formula & space group & system & measured & functional & remark & result \\
\hline
Rb6NbP4 & P63mc & - & - & r²SCAN+rVV10 & - & Nb–P nearest-neighbor distance 2.39 Å; Rb–P nearest-neighbor distance 3.39 Å \\
ZnIn2VO6 & P1 & temperature: 300 K & - & r²SCAN+U & - & frequency at 50% cumulative lattice thermal conductivity for 100 nm grains 71 cm-1; frequency at 90% cumulative lattice thermal conductivity for 100 nm grains 184 cm-1 \\
Sr2PdPt & P4/mmm & - & - & DFT (r2SCAN) & - & theoretical band gap including spin-orbit coupling 0.00 eV \\
Ba2ZnO3 & C2/c & hole carriers & - & HSE06+SOC & - & thermopower at 300 K for a doping level of 1e+18 cm⁻³ 707 uV/K; thermopower at 300 K for a doping level of 1e+19 cm⁻³ 509 uV/K; thermopower at 300 K for a doping level of 1e+20 cm⁻³ 312 uV/K; thermopower at 300 K for a doping level of 1e+21 cm⁻³ 124 uV/K \\
Ca4In2O & I41/amd & (110)-oriented surface, 8.6-Å-thick slab & - & r²SCAN+D3(BJ) & - & density of states within about 0.2 eV of the Fermi energy 0.407 states/eV per atom \\
ordered LaGa1.5Al2.5 & P-4m2 & - & - & DFT (r2SCAN) & - & CIE 1976 lightness 81; CIELAB a* 4; colour coordinate b* -1; chroma C* 4 \\
La3Bi6SbAs2 & C2/m & +1% biaxial (010) strain at constant perpendicular cell length & - & MVS & - & density of states within about 0.4 eV of the Fermi energy 0.555 states/eV per atom \\
KRhIO6 & P312 & - & - & DFT (r2SCAN) & - & rhodium site moment 0.49 μB \\
Sr2Pd3AgAs4 & P-4m2 & - & - & DFT (r2SCAN) & - & Pd 4d orbital occupancy per atom 9.3; barycentre of the filled part of the Pd 4d band referenced to the Fermi energy -3.34 eV; Ag 4d orbital occupancy per atom 9.8; barycentre of the filled part of the Ag 4d band referenced to the Fermi energy -4.99 eV; As 4s orbital occupancy per atom 1.7; barycentre of the filled part of the As 4s band referenced to the Fermi energy -11.11 eV \\
tetragonal CoPt(101) on orthorhombic MgB4(001) & - & - & - & r²SCAN+rVV10 & this method failed a lab check: work of separation & work of separation per unit area 3.74 J m⁻² \\
Cu2CdSiSeTe3 & Cm & uniaxial strain ε = -1% along [100] & - & evGW0@r²SCAN & - & theoretical smallest direct gap 0.953 eV \\
NaFe(AsO4)F & C2/c & - & - & r²SCAN+U & - & elastic tensor component C11 129 GPa; elastic tensor component C12 56.4 GPa; elastic tensor component C13 47.4 GPa; elastic tensor component C22 208 GPa; elastic tensor component C23 50.4 GPa; elastic tensor component C33 135 GPa \\
VCrGeC & P-3m1 & - & - & DFT-PBEsol & - & modulus of rigidity 103 GPa; Young's modulus 267 GPa \\
V2Cr2C3 & C2/m & - & - & DFT (r2SCAN) & - & interband ε2 at 3 eV 16; interband ε2 at 5 eV 11 \\
Gd2W3O12 & Pbcn & - & - & hybrid DFT (HSE06) & - & electronic contribution to the dielectric constant 2.59; refr. index 1.61; optical birefringence 0.019; normal-incidence reflectance below the band gap 0.054; clamped-ion polarisability 30.7 Å³ per formula unit \\
CaPbHgO4 & P2/m & - & - & DFT (r2SCAN) & - & E_hull 37 meV per atom; cohesive energy (E_coh) 3.87 eV atom⁻¹; theoretical density 8.68 g/cc; formation energy per atom including spin-orbit coupling -1.441 eV atom⁻¹ \\
O3-type NaCrS2 & R-3m & at 300 K & - & DFT (r2SCAN) & - & phonon frequency below which 50% of the heat is carried 113 cm-1; phonon frequency below which 90% of the heat is carried 229 cm-1 \\
Au6Zn8In & R-3 & - & - & DFT (r2SCAN) & - & real relative permittivity (n² − k²) at 633 nm -13; ε2 at 633 nm 20 \\
Cs2BaMnBr6 & P-3m1 & - & - & hybrid DFT (HSE06) & - & V/N 43 Å^3/atom \\
Ba2ZnTeO6 & Fm-3m & - & - & r²SCAN+SOC & - & intrinsic electrical conductivity divided by the relaxation time at 900 K 0.0010 ×10¹⁸ per Ω m s \\
LuSbO4 & P2/c & - & - & DFT-PBEsol & - & lowest zone-center optical phonon frequency (negative if imaginary) 90.74 cm-1; average high-frequency dielectric constant 4.474; polarization-averaged long-wavelength refractive index 2.115 \\
HoCo3Cu2 & P6/mmm & - & - & DFT (r2SCAN) & - & DOS(EF) 0.44 per eV per atom \\
Sr7YbIr2O12 & R32 & - & - & DFT (r2SCAN) & - & Sr 4d partial density of states at the Fermi level per eV per Sr atom 0.037; Yb 5d partial density of states at the Fermi level per eV per Yb atom 0.055; Yb 4f partial density of states at the Fermi level per eV per Yb atom 0.095; Ir 5d partial density of states at the Fermi level per eV per Ir atom 2.43; O 2p partial density of states at the Fermi level per eV per O atom 0.26 \\
tetragonal thallium indium diselenide & - & - & C11 42.11 GPa (single crystal, ultrasonic pulse-echo overlap), C12 12.59 GPa (single crystal, ultrasonic pulse-echo overlap), C13 8.93 GPa (single crystal, ultrasonic pulse-echo overlap), C33 83.54 GPa (single crystal, ultrasonic pulse-echo overlap), C44 11.88 GPa (single crystal, ultrasonic pulse-echo overlap), C66 11.24 GPa (single crystal, ultrasonic pulse-echo overlap) & r²SCAN+rVV10 & - & elastic tensor component C11 49.8 GPa; elastic tensor component C12 18.8 GPa; elastic tensor component C13 18.2 GPa; elastic tensor component C33 85.8 GPa; elastic tensor component C44 14.3 GPa; elastic tensor component C66 13.2 GPa \\
K5PaS5 & C2/m & - & - & r²SCAN+rVV10 & - & E_hull 40 meV per atom; cohesive energy (E_coh) 4.02 eV atom⁻¹; theoretical density 2.87 g/cc; formation energy per atom including spin-orbit coupling -1.585 eV atom⁻¹ \\
a-Te-S-Ge-Si (27.7 at.% S, 20 at.% Ge and 14 at.% Si, balance Te) & - & - & - & a learned potential & - & mass per unit volume 3.809 g/cc; number density 30.112 atoms/nm³; mean coordination number (MCN) 2.717 \\
Fr2KAgF6 & Fm-3m & - & - & DFT (r2SCAN) & - & theoretical min. direct gap 1.54 eV; theoretical band gap including spin-orbit coupling 1.52 eV \\
CsHf2Zr4As4Te4 & P2/m & - & - & DFT (r2SCAN) & - & ΔHf -1.2 eV atom⁻¹ \\
Ruddlesden-Popper Ba2ZrO4 & I4/mmm & (110) surface, ending in half a plane of O over Ba2ZrO2, from the bulk band edges & - & hybrid DFT (HSE06) & - & conduction band minimum below the vacuum level 1.5 eV \\
Cu2SnSeS2 & Cmc21 & - & - & DFT (r2SCAN) & - & theoretical energy gap 0.0 eV \\
Tl6SeI4 (thallium selenoiodide) & P4/mnc & - & formation enthalpy -609.7 kJ/mol (298 K, EMF) & hybrid DFT (HSE06) & - & ΔHf -0.7 eV atom⁻¹ \\
GdF3 (gadolinium fluoride) & P63/mmc & - & - & DFT-PBEsol & - & V/N 12 Å^3/atom \\